DFT (r2SCAN) run on Sc3IrZn2 in P4/mmm finished: volume = 17.9 Å³ per atom
hybrid DFT (HSE06) run on Cs2ScI5 in P4/mmm, -1.5% [001] uniaxial strain finished: volume = 51.4 Å³ per atom
rVV10 run on ordered HfSe1.5Te0.5 in P3m1 finished: volume = 27.1 Å³ per atom
r2SCAN+rVV10 run on ordered BePbAs0.5P1.5 in C2 finished: volume = 21.3 Å³ per atom
DFT (PBEsol) run on PbMgSe2 in R-3m, P-1-type order, 50% pairs of dissimilar atoms finished: volume = 24.3 Å³ per atom
DFT (r2SCAN) run on LuPt2Al2 in P4/nmm, +2% [110] uniaxial strain finished: volume = 17.9 Å³ per atom
SevenNet-l3i5 (machine-learned potential) run on Sc2Mn2Ni3Ru in Fmmm finished: volume = 14.0 Å³ per atom
optB88-vdW run on Pb2H6Zn in P21/c finished: volume = 16.3 Å³ per atom
r2SCAN+rVV10 run on Sr2InGaTe5 in Cmc21 finished: volume = 32.7 Å³ per atom
hybrid DFT (HSE06) run on Zn3BeO4 in Pmn21 finished: volume = 10.4 Å³ per atom
mBEEF run on Pt6SnSb in Fm-3m finished: volume = 15.8 Å³ per atom
r2SCAN+rVV10 run on PbAc2I2 in R-3m finished: volume = 44.3 Å³ per atom
DFT (r2SCAN) run on AgScS2 in R-3m finished: volume = 23.0 Å³ per atom
BLYP run on Y2CoPtB in P4/mmm finished: volume = 19.4 Å³ per atom
hybrid DFT (HSE06) run on La2Ni2Al in Immm finished: volume = 20.9 Å³ per atom
PET-OMAD-S+D3(BJ) (machine-learned potential) run on LiNbO3-type MgTiO3 in R3c finished: volume = 9.9 Å³ per atom [measured: MgTiO3 (R-3): volume 10.25 Å³/atom (diffraction)]